r2SCAN+rVV10 predicts that amorphous Zn60Ge20W20 oxide (remark: a learned potential made the glass) has a vibrational entropy S<sub>vib</sub> at 300 K of 2.67 k_B per atom and a zero-point vibrational energy of 67.9 meV atom⁻¹.
r2SCAN+rVV10 gives Ho<sub>3</sub>YIn<sub>4</sub>Te<sub>8</sub> (R-3m) (remark: 4f levels left out) a convex hull distance ΔE<sub>hull</sub> of 21 meV atom⁻¹, a total DOS at the Fermi energy of 0.018 per eV per atom, a band value of the electronic specific heat coefficient of 0.6 mJ/(mol K²), a D<sub>calc</sub> of 6.50 g/cm^3 and a ΔE<sub>f</sub> with SOC of -1.117 eV per atom.
DFT-r2SCAN gives Sr<sub>2</sub>Rh<sub>12</sub>As<sub>7</sub> (P-6) a convex hull distance ΔE<sub>hull</sub> of 6 meV atom⁻¹, a cohesive energy of 4.92 eV per atom, a total DOS at the Fermi energy of 0.60 per eV per atom, a band value of the electronic specific heat coefficient of 29.8 mJ/(mol K²) and a D<sub>calc</sub> of 9.51 g/cm^3.
PBEsol+DMFT gives TiPdIn(10-10) surface (P-62m) (d<sub>slab</sub> = 11.0 Å) a coefficient of the T-linear term in the electronic heat capacity of 10.677 mJ/(mol K²).
PBEsol+DMFT gives the (100) surface of BaRuP (P4/nmm) (4.0 Å film) a coefficient of the T-linear term in the electronic heat capacity of 6.900 mJ/(mol K²).
DFT-r2SCAN gives Ba2HfO2S2 (I4/mmm) a vibrational entropy at 50 K of 23.1 J/(mol K), a vibrational entropy at 100 K of 70.0 J/(mol K), a vibrational entropy at 200 K of 152.6 J/(mol K), a vibrational entropy at 298 K of 212.8 J/(mol K), a vibrational entropy at 600 K of 327.6 J/(mol K) and a vibrational entropy at 1000 K of 415.8 J/(mol K).
DFT-r2SCAN predicts that ThCr2Si2-type SrPd<sub>2</sub>Sb<sub>2</sub> has a convex hull distance ΔE<sub>hull</sub> of 12 meV atom⁻¹, a cohesive energy of 3.83 eV per atom, a total DOS at the Fermi energy of 0.36 per eV per atom, a band value of the electronic specific heat coefficient of 4.20 mJ/(mol K²), a D<sub>calc</sub> of 7.59 g/cm^3 and a ΔE<sub>f</sub> with SOC of -0.810 eV per atom. Measurements on SrPd2Sb2 (CaBe2Ge2 type, low-temperature superconducting phase (LSP), P4/nmm) find a Sommerfeld coefficient of 13.1 mJ/(mol K²) (polycrystal, specific heat).
r2SCAN+rVV10 predicts that amorphous 56.5Ta<sub>2</sub>O<sub>5</sub>·17.6Al<sub>2</sub>O<sub>3</sub>·11.1Nb<sub>2</sub>O<sub>5</sub>·14.8SiO<sub>2</sub> (remark: a learned potential made the glass) has a vibrational entropy S<sub>vib</sub> at 300 K of 2.27 k_B per atom and a zero-point vibrational energy of 77.2 meV atom⁻¹.
PBEsol+DMFT gives CrRh2 (I41/amd) a coefficient of the T-linear term in the electronic heat capacity of 16.341 mJ/(mol K²).
PBEsol+DMFT gives the (100) surface of Tb2Ni2Sn (P4/mbm) (3.6 Å film) a coefficient of the T-linear term in the electronic heat capacity of 7.540 mJ/(mol K²).
DFT-r2SCAN predicts that palladium monotelluride (PdTe) (Imm2) has a convex hull distance ΔE<sub>hull</sub> of 84 meV atom⁻¹, a cohesive energy of 3.47 eV per atom, a total DOS at the Fermi energy of 0.55 per eV per atom, a band value of the electronic specific heat coefficient of 2.58 mJ/(mol K²), a D<sub>calc</sub> of 8.30 g/cm^3 and a ΔE<sub>f</sub> with SOC of -0.280 eV per atom. Experiment gives PdTe (P63/mmc) a cohesive energy of 626 kJ/mol (heats of formation), a Sommerfeld coefficient of 6.3 mJ/(mol K²) (below 10 K, from the heat capacity, on a polycrystal) and a formation enthalpy of -39 kJ/mol (298 K). Experiment gives PdTe (kotulskite, nickeline type, P63/mmc) a density of 9.18 g/cm³.
DFT-r2SCAN predicts that Y<sub>3</sub>Co<sub>4</sub>Ge<sub>4</sub> (Immm) has a convex hull distance ΔE<sub>hull</sub> of 65 meV atom⁻¹, a cohesive energy of 4.80 eV per atom, a total DOS at the Fermi energy of 0.61 per eV per atom, a band value of the electronic specific heat coefficient of 15.8 mJ/(mol K²) and a D<sub>calc</sub> of 6.97 g/cm^3.
DFT-r2SCAN gives ZrMn6GaGe5 (P-6m2) a convex hull distance ΔE<sub>hull</sub> of 27 meV atom⁻¹, a cohesive energy of 3.91 eV per atom, a total DOS at the Fermi energy of 0.23 per eV per atom, a band value of the electronic specific heat coefficient of 7.2 mJ/(mol K²) and a D<sub>calc</sub> of 7.68 g/cm^3.
DFT-r2SCAN predicts that LiCrUS<sub>4</sub> (Imma) has a convex hull distance ΔE<sub>hull</sub> of 46 meV atom⁻¹, a cohesive energy of 4.67 eV per atom, a total DOS at the Fermi energy of 0.03 per eV per atom, a band value of the electronic specific heat coefficient of 0.56 mJ/(mol K²), a D<sub>calc</sub> of 4.67 g/cm^3 and a ΔE<sub>f</sub> with SOC of -1.479 eV per atom.
DFT-r2SCAN predicts that YU3P4 (Cmmm) has a convex hull distance ΔE<sub>hull</sub> of 13 meV atom⁻¹, a cohesive energy of 5.73 eV per atom, a total DOS at the Fermi energy of 0.67 per eV per atom, a band value of the electronic specific heat coefficient of 12.56 mJ/(mol K²), a D<sub>calc</sub> of 8.33 g/cm^3 and a ΔE<sub>f</sub> with SOC of -1.480 eV per atom.
r2SCAN+rVV10 gives Au<sub>2</sub>SbS<sub>2</sub> (C2/m) a C<sub>V</sub> at 50 K of 56.5 J/(mol K), a C<sub>V</sub> at 100 K of 80.5 J/(mol K), a C<sub>V</sub> at 200 K of 106.5 J/(mol K), a C<sub>V</sub> at 298 K of 115.5 J/(mol K), a C<sub>V</sub> at 600 K of 122.0 J/(mol K) and a C<sub>V</sub> at 1000 K of 124.0 J/(mol K).
r2SCAN+rVV10 predicts that InSnTe (R-3m) has a C<sub>V</sub> at 50 K of 37.5 J/(mol K), a C<sub>V</sub> at 100 K of 58.8 J/(mol K), a C<sub>V</sub> at 200 K of 69.9 J/(mol K), a C<sub>V</sub> at 298 K of 72.6 J/(mol K), a C<sub>V</sub> at 600 K of 74.4 J/(mol K) and a C<sub>V</sub> at 1000 K of 74.7 J/(mol K).
PBEsol+DMFT predicts that Co<sub>2</sub>Cu<sub>4</sub>Al (C2/m) ((001) biaxial strain, ε = -3%) has a coefficient of the T-linear term in the electronic heat capacity of 15.645 mJ/(mol K²).
DFT-r2SCAN predicts that MnGa<sub>2</sub>Se<sub>2</sub>S<sub>2</sub> (P1) has a C<sub>V</sub> at 50 K of 49.7 J/(mol K), a C<sub>V</sub> at 100 K of 100.1 J/(mol K), a C<sub>V</sub> at 200 K of 146.3 J/(mol K), a C<sub>V</sub> at 298 K of 160.3 J/(mol K), a C<sub>V</sub> at 600 K of 170.8 J/(mol K) and a C<sub>V</sub> at 1000 K of 172.9 J/(mol K).
DFT-r2SCAN gives LaRu<sub>3</sub>Si<sub>7</sub> (R-3c) a convex hull distance ΔE<sub>hull</sub> of 132 meV atom⁻¹, a cohesive energy of 5.56 eV per atom, a total DOS at the Fermi energy of 0.32 per eV per atom, a band value of the electronic specific heat coefficient of 8.1 mJ/(mol K²) and a D<sub>calc</sub> of 6.20 g/cm^3.
PBEsol+DMFT predicts that TaNb<sub>2</sub>WTe<sub>8</sub> (Imm2) has a coefficient of the T-linear term in the electronic heat capacity of 22.86 mJ/(mol K²).
DFT-r2SCAN gives Ag5In3 (C2/c) a convex hull distance ΔE<sub>hull</sub> of 22 meV atom⁻¹, a cohesive energy of 2.73 eV per atom, a total DOS at the Fermi energy of 0.29 per eV per atom, a band value of the electronic specific heat coefficient of 5.60 mJ/(mol K²) and a D<sub>calc</sub> of 9.51 g/cm^3.
DFT-r2SCAN predicts that BaCrTeO<sub>6</sub> (C2) has a C<sub>V</sub> at 50 K of 33.3 J/(mol K), a C<sub>V</sub> at 100 K of 71.1 J/(mol K), a C<sub>V</sub> at 200 K of 129.6 J/(mol K), a C<sub>V</sub> at 298 K of 166.5 J/(mol K), a C<sub>V</sub> at 600 K of 206.1 J/(mol K) and a C<sub>V</sub> at 1000 K of 217.8 J/(mol K).
a learned potential, quasi-harmonic to first order, at constant pressure, on a structure that the potential relaxed and DFT didn't predicts that Ag2ZrTeO6 (R-3) has a constant-pressure heat capacity at 300 K from a machine-learning potential of 200 J/(mol K).
PBEsol+DMFT gives L12 trinickel aluminide (Ni3Al) ((001) in-plane biaxial strain of +1.6%, no out-of-plane cell relaxation) a coefficient of the T-linear term in the electronic heat capacity of 22.956 mJ/(mol K²). When unstrained Ni3Al (Cu3Au type, Pm-3m) is measured, the Sommerfeld coefficient is 10.74 ×10⁻⁴ k_B/K per atom (zero field, fit with spin-fluctuation term, low-temperature heat capacity).
PBEsol+DMFT gives Ir<sub>2</sub>Co<sub>3</sub>PtAl<sub>2</sub> (Pmmm) a coefficient of the T-linear term in the electronic heat capacity of 47.752 mJ/(mol K²).
PBEsol+DMFT predicts that Rh<sub>3</sub>Cu<sub>4</sub>Ni (Cmmm) has a coefficient of the T-linear term in the electronic heat capacity of 49.368 mJ/(mol K²).
r2SCAN+rVV10 predicts that TaNiTe<sub>2</sub> (P2<sub>1</sub>/c) has a convex hull distance ΔE<sub>hull</sub> of 0.0 meV atom⁻¹, a cohesive energy of 4.98 eV per atom, a total DOS at the Fermi energy of 0.40 per eV per atom, a band value of the electronic specific heat coefficient of 3.76 mJ/(mol K²), a D<sub>calc</sub> of 9.06 g/cm^3 and a ΔE<sub>f</sub> with SOC of -0.412 eV per atom.
DFT-r2SCAN predicts that Zr<sub>5</sub>Sn<sub>3</sub>Si (P6<sub>3</sub>/mcm) has a vibrational entropy at 50 K of 27.0 J/(mol K), a vibrational entropy at 100 K of 99.9 J/(mol K), a vibrational entropy at 200 K of 220.5 J/(mol K), a vibrational entropy at 298 K of 302.4 J/(mol K), a vibrational entropy at 600 K of 453.6 J/(mol K) and a vibrational entropy at 1000 K of 567.0 J/(mol K).
PBEsol+DMFT predicts that Co<sub>2</sub>TaSi<sub>2</sub> (I4/mmm) ((100) biaxial strain, ε = -2.4%) has a coefficient of the T-linear term in the electronic heat capacity of 6.250 mJ/(mol K²).
DFT-r2SCAN gives Pd3In7 with Zn on 6 of 14 In sites (remark: it fails the test of stability) a volume change vs. the unreacted elements of -0.35 %, a Δ<sub>f</sub>H of -0.3218 eV/atom and an E<sub>hull</sub> (compound itself excluded from the hull) of 0.0984 eV/atom.
DFT-r2SCAN gives Ti<sub>2</sub>InGa (P4/mmm) a convex hull distance ΔE<sub>hull</sub> of 64 meV atom⁻¹, a cohesive energy of 4.01 eV per atom, a total DOS at the Fermi energy of 0.63 per eV per atom, a band value of the electronic specific heat coefficient of 6.00 mJ/(mol K²) and a D<sub>calc</sub> of 6.76 g/cm^3.